Simulation summary

| compound | symmetry | system | lab value | theory | remark | result |
|---|---|---|---|---|---|---|
| ordered Mg0.25Cd0.75Se | P-43m | Mg-on-Cd antisite defect (Mg_{Cd}), growth conditions most conducive to defect formation | - | r2SCAN+rVV10 with HSE06 band edges | - | defect formation energy E^f for a mid-gap Fermi level 0.02 eV |
| LaNi3Si2 | P6_3/mmc | - | - | DFT (r2SCAN) | - | Re εr at 633 nm wavelength 0.45; imaginary part of the relative permittivity at 633 nm 14 |
| Hf4PtAl | I422 | - | - | DFT (r2SCAN) | - | dip position in the reflection spectrum 450 nm; reflectance at the dip 49 % |
| LuPo | R-3m | - | - | TM | - | enthalpy of formation -0.72 eV/atom |
| Ba5Bi2O2 | P4/mmm | - | - | r2SCAN+rVV10 | - | Pugh's ratio B/G 2.32; longitudinal wave velocity 3.20 km/s; shear sound velocity 1.68 km/s; average elastic wave velocity vm 1.88 km/s; Debye temperature TD 173 K; minimal lattice thermal conductivity (k_min) 0.35 W m-1 K-1 |
| KInSiF6 | P312 | - | - | DFT (r2SCAN) | - | mean K Bader volume 19.7 Å3; mean In Bader volume 33.4 Å3; mean Si Bader volume 2.3 Å3; mean F Bader volume 15.9 Å3 |
| CsRb2Tl3Cl6 | C2/m | - | - | r2SCAN+rVV10 | - | DOS effective mass md* of the conduction band 0.50 m_0; CB effective density of states at room temperature 8.9e+18 cm⁻³; energy of the next conduction band above the lowest one 0.61 eV; hole effective mass mp* 2.4 m_0; mh* (DOS) 3.5 m_0; VB effective density of states at room temperature 1.7e+20 cm⁻³ |
| ordered GeTe0.75S0.25 | P2/c | - | - | G0W0 from r2SCAN (with r2SCAN's spin-orbit coupling added) | - | theoretical lowest direct energy gap at the G0W0 level including spin–orbit interaction 0.73 eV; theoretical G0W0+SOC direct–fundamental gap difference 0.09 eV |
| Sb-S-Te glass (36 at.% S and 24 at.% Te, balance Sb) | - | - | - | r2SCAN+rVV10 | a learned potential made the glass; this method failed its lab check; its conductivities tend to be low | thermal conductivity at 600 K from Allen-Feldman theory 0.182 W m-1 K-1 |
| KSnAlF6 | P1 | - | - | DFT-PBEsol | - | Debye temperature derived from elastic moduli 256.4 K |
| Tl2MgCoF6 | Fm-3m | - | - | r2SCAN+U | - | formation energy relative to the convex hull 1 meV per atom; density ρ 7.26 g/cm3; formation enthalpy with spin-orbit coupling -2.606 eV/atom |
| tetragonal perovskite TiSnO3 | P4mm | - | TiSnO3 (R-3): bulk modulus 23 GPa (synchrotron powder diffraction in a diamond anvil cell to 19 GPa) | DFT (r2SCAN) | - | B0 75 GPa |
| SrAuIn | Pnma | - | - | DFT (r2SCAN) | - | perceptual lightness L* 79; a* -2; b* value -2; C*ab 3 |
| Hf4C2SbP | P-6m2 | - | - | DFT (r2SCAN) | - | bulk resistivity at room temperature 68.6 μΩ·cm |
| R-3 Pd20Te7(01-12) on P4mm BaTiO3(100) | - | - | - | r2SCAN+rVV10 | this method failed a lab check: work of separation | work of separation 0.99 J m-2 |
| zinc-blende BAs | - | Ga–vacancy pair moving on the B sublattice, charge state -3 | - | hybrid DFT (HSE06) | The r2SCAN search in 216 sites also met a path whose top is at only about 3.4 eV | E_mig for 3D diffusion 3.94 eV; highest solute-jump saddle-point energy Esp 1.74 eV |
| cubic InP(100)/tetragonal SnO(001) interface | - | - | - | r2SCAN+rVV10 | - | smallest cross-interface atomic separation 2.40 Å |
| Y2RhAl8 | P4/mmm | - | - | DFT (r2SCAN) | - | average partial charge on yttrium by Bader partitioning 1.30 e; average partial charge on rhodium by Bader partitioning -4.41 e; average partial charge on aluminum by Bader partitioning 0.23 e |
| Sc2GeTe4 | C2/m | As on the Ge site (As_{Ge}) | - | r2SCAN+rVV10 with HSE06 band edges | further charges may be stable | spectral width of the emission at room temperature (h⁺ capture, initial q = -1) 0.25 eV |
| Ca2Mn3CuGe4 | P-4m2 | - | - | DFT (r2SCAN) | - | absolute value of the nuclear quadrupole coupling constant of copper 1.33 MHz; highest pure quadrupole resonance frequency of copper 0.664 MHz |
| orthorhombic Hf3AlN(010)/tetragonal NbAs(001) interface | - | - | - | r2SCAN+rVV10 | - | smallest cross-interface atomic separation 2.87 Å |
| CsTaO3 | P4mm | - | - | DD-RSH-CAM with spin-orbit coupling | - | theoretical energy gap 5.67 eV |
| ScNiGa2 | Cmcm | - | - | DFT (r2SCAN) | - | average linear TEC at T = 1000 K 13.3 10⁻⁶/K |
| VRuNi | P-6m2 | - | - | r2SCAN+rVV10 | - | N(E) within ~0.2 eV of EF 0.892 states/eV per atom; mean carrier speed at the Fermi energy 3.076 10⁵ m/s |
| NiPd4AlP | P4/mmm | - | - | DFT (r2SCAN) | - | ρλ figure of merit along the worst transport axis 38.9 ×10⁻¹⁶ Ω m² |
| Ta2ZnAl3 | P6_3/mmc | - | - | DFT (r2SCAN) | metallic, and in good metals electrons carry most of the heat | Pugh's ratio B/G 1.43; longitudinal wave velocity 5.88 km/s; shear sound velocity 3.54 km/s; average elastic wave velocity vm 3.91 km/s; Debye temperature TD 470 K; minimal lattice thermal conductivity (k_min) 1.2 W m-1 K-1 |
| Fm-3m LaMg3(111) on R3m ZrCl2(0001) | - | - | - | r2SCAN+rVV10 with HSE06 band edges | this method failed a lab check: a barrier's change between two metals on one substrate | n-type Schottky barrier 0.47 eV; p-type Schottky barrier 0.90 eV |
| ZrV2O7 | Pa-3 | - | - | DFT (r2SCAN) | - | vibrational contribution to the free energy at 50 K 72 meV per atom; vibrational contribution to the free energy at 100 K 69 meV per atom; vibrational contribution to the free energy at 200 K 58 meV per atom; vibrational contribution to the free energy at 298 K 39 meV per atom; vibrational contribution to the free energy at 600 K -54 meV per atom; vibrational contribution to the free energy at 1000 K -231 meV per atom |
| MgAgAu4Zn2 | R-3m | - | - | DFT (r2SCAN) | - | density ρ 13.2 g/cm3 |
| NaCeScCl6 | C2/c | - | - | r2SCAN+U | - | magnetic polarization J 0.094 T |
| ThNiSi | I4_1md | - | - | DFT (r2SCAN) | - | DOS at EF with SOC 0.78 per eV per atom |
| Au4InSn2 | Pbam | Pt on the Au site (Pt_{Au}) (next to 2 Au, 2 In and 3 Sn), 1 out of 16 | - | r2SCAN+D3(BJ) | doubtful | N(E) within ~0.4 eV of EF 0.293 states/eV per atom |